Simulation summary

crystal; space group; functional; result; measured
tetragonal Ba2S3; I41md; HSE06; "high-frequency dielectric constant 4.70; n 2.17; optical birefringence 0.058; normal-incidence reflectance below the band gap 0.136; αel 18.8 Å³ per formula unit"; -
triclinic RbMnCl3·2H2O; P-1; HSE06; "high-frequency dielectric constant 2.59; n 1.61; optical birefringence 0.078; normal-incidence reflectance below the band gap 0.054; αel 14.8 Å³ per formula unit"; -
beta-ZrMo2O8; -; r²SCAN; "high-frequency dielectric constant 4.55; ε_ion 9.07; n 2.13; optical birefringence 0.078; normal-incidence reflectance below the band gap 0.131; αel 18.6 Å³ per formula unit"; -
beta-Li5AlO4; -; r²SCAN; "high-frequency dielectric constant 2.66; ε_ion 4.30; n 1.63; optical birefringence 0.029; normal-incidence reflectance below the band gap 0.057; αel 7.81 Å³ per formula unit"; -
monoclinic MgMoO4; P2/c; r²SCAN; "high-frequency dielectric constant 4.27; ε_ion 8.26; n 2.07; optical birefringence 0.322; normal-incidence reflectance below the band gap 0.121; αel 9.12 Å³ per formula unit"; MgMoO4 (C2/m): refractive index = 1.84 (powder, at 589 nm, greatest principal value, grain immersion in white light)
orthorhombic GaAlO3; Pna21; r²SCAN; high-frequency dielectric constant 3.43; -
InRuF6; R-3; r²SCAN and HSE06; "high-frequency dielectric constant 2.56; ε_ion 2.75; n 1.60; optical birefringence 0.023; normal-incidence reflectance below the band gap 0.053; αel 8.76 Å³ per formula unit"; -
monoclinic LaAg(CO3)2; C2/c; r²SCAN; "high-frequency dielectric constant 3.10; ε_ion 6.08; n 1.76; optical birefringence 0.160; normal-incidence reflectance below the band gap 0.076; αel 13.5 Å³ per formula unit"; -
rhombohedral KIO3; -; HSE06; "high-frequency dielectric constant 3.24; n 1.80; optical birefringence 0.134; normal-incidence reflectance below the band gap 0.082; αel 9.12 Å³ per formula unit"; KIO3 (monoclinic): refractive index = 1.832 (single crystal, at 589 nm, greatest principal value)
orthorhombic Ba2YGaTe5; Cmc21; r²SCAN and r²SCAN+rVV10; "high-frequency dielectric constant 7.57; ε_ion 6.47; n 2.75; optical birefringence 0.195; normal-incidence reflectance below the band gap 0.218; αel 52.2 Å³ per formula unit"; -
orthorhombic SrGe2B2O8; Pnma; HSE06; "high-frequency dielectric constant 2.81; n 1.68; optical birefringence 0.016; normal-incidence reflectance below the band gap 0.064; αel 13.8 Å³ per formula unit"; -
tetragonal spinel NiCr2O4; -; r²SCAN+U and HSE06; "high-frequency dielectric constant 4.69; ε_ion 4.75; n 2.16; optical birefringence 0.017; normal-incidence reflectance below the band gap 0.135; αel 9.51 Å³ per formula unit"; -